LDA+U gives CuCoRhF6 (space group P312) (spins 120° spiral) a max. atomic spin moment ms of 2.600 μ_B and a relative energy vs. the run started with all spins parallel of -0.699 meV per Co atom.
PBEsol+U predicts that tetragonal NiRb3O2 (space group P4_2/mnm) (ferromagnetic (001) planes stacked antiferromagnetically) has a max. atomic spin moment ms of 0.997 μ_B.
DFT (PBEsol) gives a two-dimensional (2D) nanosheet of CrPO5 a max. atomic spin moment ms of 0.783 μ_B.
DFT (r2SCAN) gives monoclinic NiWO4 (nickel(II) tungstate) (space group P2/c) ((010) plane strained biaxially by +0.75%) (remark: not the ground state) a max. atomic spin moment ms of 1.681 μ_B, a strain energy per atom of 1.084 meV atom⁻¹ and an average in-plane stress (σxx + σyy)/2 (tensile > 0) of 2.171 GPa. Experiment gives NiWO4 (P2/c) an ordered moment of 2.25 μB (for Ni, by neutron diffraction, on a single crystal).
optB88-vdW gives Ag2MnSnS4 (space group I-4) a max. atomic spin moment ms of 4.111 μ_B.
DFT (PBEsol) predicts that trigonal In3GdYb2 (space group P-3m1) has a max. atomic spin moment ms of 7.029 μ_B.
PBEsol+SOC gives tetragonal Cu2DySi2 (space group I4/mmm) a max. atomic spin moment ms of 4.565 μ_B. Measurements on Cu2DySi2 (I4/mmm) find an ordered moment of 8.3 μB (for Dy).
hybrid DFT (HSE06) predicts that trigonal Bi2CeLi3 (space group P-3m1) (+1.5% (10-10) biaxial strain, out-of-plane dimension fixed) has a max. atomic spin moment ms of 0.995 μ_B, a strain energy per atom of 1.933 meV atom⁻¹ and an average in-plane stress (σxx + σyy)/2 (tensile > 0) of 1.275 GPa.
hybrid DFT (HSE06) gives MnF2 (space group P4/nbm) (remark: doubtful: differences from other cells or methods may come from unequal k-meshes, smearings or other settings) a max. atomic spin moment ms of 4.568 μ_B. As measured, MnF2 (rutile, P42/mnm) has an ordered moment of 4.98 μB (for Mn, extrapolated to 0 K).
r2SCAN+D3(BJ) gives Re substituting for Ti in ilmenite-type ZnTiO3 (space group R-3) (1 in 8) (remark: doubtful: differences from other cells or methods may come from unequal k-meshes, smearings or other settings) a max. atomic spin moment ms of 1.625 μ_B.
hybrid DFT (HSE06) gives trigonal Ti2VSi2C5 (space group P3m1) (+3% (11-20) biaxial strain, out-of-plane dimension fixed) (remark: doubtful: the cells may be in different spin or electronic states, so their differences needn't come from the stated change) a max. atomic spin moment ms of 0.935 μ_B, a strain energy per atom of 15.18 meV atom⁻¹ and an average in-plane stress (σxx + σyy)/2 (tensile > 0) of 10.83 GPa.
LDA+U predicts that tetragonal FeBa2F6 (space group I4/mmm) (in the ferromagnetic phase) has a max. atomic spin moment ms of 3.817 μ_B. As measured, FeBa2F6 (I4/mmm) has an ordered moment of 3.46 μB (for Fe, 4.2 K).
DFT (PBEsol) gives orthorhombic HgFeCd2Te4 (space group Pmm2) (+2.25% axial strain in the [010] direction) a max. atomic spin moment ms of 3.078 μ_B, a strain energy per atom of 2.115 meV atom⁻¹ and a stress along the uniaxial loading direction (positive for tension) of 0.937 GPa.
DFT-LDA predicts that MnCr2S4 (space group P-1) has a max. atomic spin moment ms of 3.473 μ_B. Experiment gives MnCr2S4 (Fd-3m) an ordered moment of 4.7 μB (powder, for Mn, 4.2 K, neutron diffraction).
DFT (r2SCAN) predicts that trigonal CrSrF6 (space group P312) has a max. atomic spin moment ms of 1.723 μ_B.
hybrid DFT (HSE06) gives monoclinic PtVS3Se (space group Pm) a max. atomic spin moment ms of 1.247 μ_B.
hybrid DFT (HSE06) predicts that Mn3Si2Te6 (space group P-31c) (remark: not the ground state) has a max. atomic spin moment ms of 4.522 μ_B. As measured, Mn3Si2Te6 (P-31c) has an ordered moment of 4.2 μB (single crystal, for Mn, 4 K, single-crystal neutron diffraction).
r2SCAN+SOC gives cubic RuScBa2O6 (space group Fm-3m) (remark: not the ground state) a max. atomic spin moment ms of 1.984 μ_B and a largest magnitude of the atomic orbital moment μL of 0.020 μ_B. Experiment gives it an ordered moment of 2.04 μB (for Ru, 3 K, neutron powder diffraction).
Hartree-Fock gives alpha-oxygen (space group C2/m) (P = 6 GPa) a max. atomic spin moment ms of 0.728 μ_B.
DFT (r2SCAN) predicts that orthorhombic GaAlCoIr2FeMn2 (space group Pmm2) (1/1 superlattice) has a max. atomic spin moment ms of 3.521 μ_B.
r2SCAN+D3(BJ)-ATM predicts that a neutral Te-site vacancy in a sheet of ZrTe (zirconium monotelluride) (36-atom host supercell) has a max. atomic spin moment ms of 0.000 μ_B.
BEEF-vdW gives monoclinic CoCaS2O8 (space group C2/m) (-1% axial strain in the [100] direction) a max. atomic spin moment ms of 2.663 μ_B.
AM05 gives Cr2O3 (space group R-3c) (remark: not the ground state) a max. atomic spin moment ms of 2.928 μ_B. When Cr2O3 (R-3c) is measured, the ordered moment is 2.48 μB (for Cr, by spherical neutron polarimetry).
PBEsol+U+SOC predicts that rhombohedral AlGdH6 (space group R-3m) has a max. atomic spin moment ms of 6.820 μ_B and a largest magnitude of the atomic orbital moment μL of 0.007 μ_B.
DFT (r2SCAN) gives Cs2V5O13 (space group I4mm) a max. atomic spin moment ms of 0.603 μ_B.
HISS gives orthorhombic VNbO4 (space group Pmn2_1) a max. atomic spin moment ms of 1.622 μ_B.
DFT (PBEsol) gives CrF3 (space group R-3c) a max. atomic spin moment ms of 2.521 μ_B. When CrF3 (R-3c) is measured, the ordered moment is 3 μB (rhombohedral VF3 type, for Cr, neutron diffraction).
r2SCAN+rVV10 gives orthorhombic Mn2BeO3 (space group Imm2) (at the lattice parameters of BeZn2O3) a max. atomic spin moment ms of 4.090 μ_B.